Mg$_{2}$SSe (P$\bar{4}$m2, No. 115), ε$_{biax}$ = +1% in the (100) plane; HSE06; calculated band gap 3.73 eV
Sc$_{3}$TaNb$_{2}$C$_{6}$ (scandium tantalum niobium carbide) (C2/m, No. 12); r2SCAN; elastic constant C$_{46}$ 14.2 GPa
AgNSc<sub>2</sub>Y (No. 123); r2SCAN; ρλ figure of merit along the worst transport axis 33.8 ×10⁻¹⁶ Ω m²; current spin polarisation P -59 %
Hf$_{2}$PtS$_{4}$Se$_{2}$ (C2/m, No. 12); rVV10; calculated lowest direct bandgap 0.834 eV
MgAl$_{2}$O$_{4}$(110) covered by SnO$_{2}$(100); r²SCAN+rVV10; work of separation W$_{sep}$ 2.06 J m-2; minimum distance across the interface d$_{min}$ 1.84 angstrom; interfacial dipole 0.47 eV
Sc-Ni-Ga-Sn compound Sc$_{3}$NiGa$_{3}$Sn$_{2}$ (P$\bar{6}$2m, No. 189); r2SCAN; modulus of the nickel nuclear quadrupole coupling e²Qq/h 2.34 MHz; highest pure quadrupole resonance frequency of nickel 1.17 MHz; principal EFG component V$_{zz}$ at the Ga site -7.04 ×10²¹ V/m²; asymmetry parameter of the electric field gradient at Ga 0.51; modulus of the gallium nuclear quadrupole coupling e²Qq/h 29.1 MHz; highest pure quadrupole resonance frequency of gallium 15.2 MHz
MgSiAs$_{2}$(110)/ZnGeAs$_{2}$(110) heterointerface, fit 2; r²SCAN+rVV10 (remark: this method missed its lab check); band offset VBM(MgSiAs$_{2}$) − VBM(ZnGeAs$_{2}$) -0.64 eV; band offset CBM(MgSiAs$_{2}$) − CBM(ZnGeAs$_{2}$) 0.21 eV
CsMgAgS$_{2}$ (cesium magnesium silver sulfide) (Cmme, No. 67), ε$_{biax}$ = +1.5% in the (010) plane; r²SCAN+D3(BJ)-ATM+SOC; elastic strain energy 1.952 meV/atom; avg. in-plane stress (+ = tension) 0.755 GPa
Na$_{2}$OsCl$_{6}$ (sodium osmium chloride) (R$\bar{3}$, No. 148); r²SCAN+rVV10; formation energy -1.33 eV atom⁻¹; vs experimental value: Na2OsCl6 (phase not stated): formation enthalpy -1237.6 kJ/mol, or -1.4252 eV/atom
Y$_{2}$MgGeC (P4/mmm, No. 123); r2SCAN; principal EFG component V$_{zz}$ at the Ge site -3.39 ×10²¹ V/m²; asymmetry parameter of the electric field gradient at Ge 0.00; modulus of the germanium nuclear quadrupole coupling e²Qq/h 16.1 MHz; highest pure quadrupole resonance frequency of germanium 2.68 MHz; principal EFG component V$_{zz}$ at the C site 1.61 ×10²¹ V/m²; asymmetry parameter of the electric field gradient at C 0.00
Sr11Sb10 (I4/mmm); r²SCAN+rVV10; Sr 4d partial density of states at the Fermi level per eV per Sr atom 0.13; Sb 5s partial density of states at the Fermi level per eV per Sb atom 0.023; Sb 5p partial density of states at the Fermi level per eV per Sb atom 0.45
AlN(000$\bar{1}$) covered by VPd$_{2}$; r²SCAN with HSE06 band edges (remark: this method failed its lab check); E$_{c}$ − E$_{F}$ at the interface 2.70 eV; E$_{F}$ − E$_{v}$ at the interface 2.91 eV
CuPdF$_{4}$ (copper palladium fluoride) (P2$_{1}$/c, No. 14); r²SCAN and HSE06; ω$_{LO}$,max 626 1/cm
O3-cobalt dioxide; r²SCAN+D3(BJ); unit-cell edge length a 2.781 angstrom; cell length c 13.11 angstrom; volumetric mass density 5.159 g/cm3; ⟨d$_{NN}$⟩ 1.856 angstrom
VNi$_{4}$Ge (vanadium nickel germanide) (C2/m, No. 12); r2SCAN; V 3d partial density of states at the Fermi level per eV per V atom 1.01; Ni 3d partial density of states at the Fermi level per eV per Ni atom 0.52; Ge 4s partial density of states at the Fermi level per eV per Ge atom 0.035; Ge 4p partial density of states at the Fermi level per eV per Ge atom 0.21
C16H28O2S2Si4 (P-1); r²SCAN+rVV10 shifted to the HSE06 gap; long-wavelength index of refraction 1.69; high-frequency dielectric constant ε$_{∞}$ 2.86; n at 589 nm 1.72; birefringence Δn at long wavelengths 0.190; Δn at 589 nm 0.218; constringence 29
Sc$_{6}$Ni$_{3}$P$_{4}$S$_{2}$ (Cmcm, No. 63); r2SCAN; volumetric mass density 4.36 g/cm3; E$_{compound}$ − E$_{competing}$ phases 2 meV/atom; cohesive energy per atom 5.41 eV atom⁻¹; DOS at the Fermi level 0.41 per eV per atom
Y-Ga-Al compound Y$_{3}$Ga$_{2}$Al$_{7}$ (Cmmm, No. 65); r2SCAN; unscreened free-carrier plasma energy ħω_p 3.73 eV; smallest eigenvalue of the unscreened plasma frequency tensor 2.98 eV; energy of the lowest-lying plasmon 14.50 eV; plasmonic quality factor −ε$_{1}$/ε$_{2}$ at 633 nm 0.05; solar absorptivity of the opaque material 38 %; visible light transmittance of a 10 nm film 18 %
BiF<sub>6</sub>K<sub>2</sub>Na (No. 14); r2SCAN; nearest-neighbour Bi–F distance 2.26 angstrom; nearest-neighbour Na–F distance 2.29 angstrom; nearest-neighbour K–F distance 2.65 angstrom
CaGe on 6H-SiC(000-1); r²SCAN with HSE06 band edges (remark: this method failed its lab check); E$_{c}$ − E$_{F}$ at the interface 2.18 eV; E$_{F}$ − E$_{v}$ at the interface 0.73 eV
Mg-Zn-In compound MgZn$_{4}$In (F$\bar{4}$3m, No. 216); r2SCAN; number of 3d electrons per zinc atom in filled states 10; centre of gravity of the occupied Zn 3d states with respect to the Fermi energy -8.08 eV; number of 5s electrons per indium atom in filled states 1.7; centre of gravity of the occupied In 5s states with respect to the Fermi energy -5.86 eV; number of 5p electrons per indium atom in filled states 3.3; centre of gravity of the occupied In 5p states with respect to the Fermi energy -3.92 eV
Ca-Cd-Sn compound CaCdSn (P$\bar{6}$2m, No. 189); r2SCAN; interband contribution to ε$_{2}$ at 3 eV 16; interband contribution to ε$_{2}$ at 5 eV 4.3
Pd-Au-In compound Pd$_{5}$Au$_{6}$In (Cmmm, No. 65); r2SCAN; absorptive part ε$_{2}$ of the interband dielectric function averaged from 800 to 2500 nm 31
delafossite cuprous chromite; r²SCAN+D4; local spin moment on Cr 2.40 μB; vs experimental value: ordered moment 2.8 μB (single crystal, for Cr, 5 K, neutron diffraction)
Na$_{3}$CeSn$_{2}$S$_{6}$ (sodium cerium tin sulfide) (C2/m, No. 12); r2SCAN; ρλ figure of merit along the worst transport axis 309 ×10⁻¹⁶ Ω m²; current spin polarisation P -65 %
ordered zincblende SiGe, interstitial cobalt ($\mathrm{Co_{i}}$) diffusion, 1+ charge state, unpaired electrons: 2; RPA+ on HSE06's orbitals; 3D migration barrier 0.72 eV
C$_{12}$H$_{16}$FeN$_{6}$O$_{2}$S$_{2}$ (P$\bar{1}$, No. 2); r²SCAN+rVV10; number of 2p electrons per nitrogen atom in filled states 3.4; mean energy of the filled nitrogen 2p states measured from the valence band edge -5.29 eV; number of 1s electrons per hydrogen atom in filled states 0.5; mean energy of the filled hydrogen 1s states measured from the valence band edge -6.87 eV; number of 3p electrons per sulfur atom in filled states 4.3; mean energy of the filled sulfur 3p states measured from the valence band edge -2.82 eV
Ba-Ni-Rh-Ga compound Ba$_{2}$NiRhGa$_{6}$ (R$\bar{3}$m, No. 166); r2SCAN; calculated band gap 0.00 eV
Ac$_{2}$NiO$_{4}$ (actinium nickel oxide) (I4/mmm, No. 139); r²SCAN+U; mean atoms-in-molecules (AIM) charge on Ni 1.25 e; mean atoms-in-molecules (AIM) charge on Ac 2.22 e; mean atoms-in-molecules (AIM) charge on O -1.42 e
CuZnP (copper zinc phosphide) (C2, No. 5); r2SCAN; modulus of the zinc nuclear quadrupole coupling e²Qq/h 11.2 MHz; highest pure quadrupole resonance frequency of zinc 3.25 MHz; principal EFG component V$_{zz}$ at the P site 1.79 ×10²¹ V/m²; asymmetry parameter of the electric field gradient at P 0.24
monoclinic barium disilicate; r2SCAN; elastic constant C$_{44}$ 32.6 GPa; elastic constant C$_{55}$ 35.6 GPa; elastic constant C$_{66}$ 35.2 GPa; elastic constant C$_{15}$ -2.3 GPa; elastic constant C$_{25}$ -5.9 GPa; elastic constant C$_{35}$ -7.5 GPa
Pt$_{8}$AsS$_{15}$ (P2/m, No. 10); HSE06; calculated band gap 1.11 eV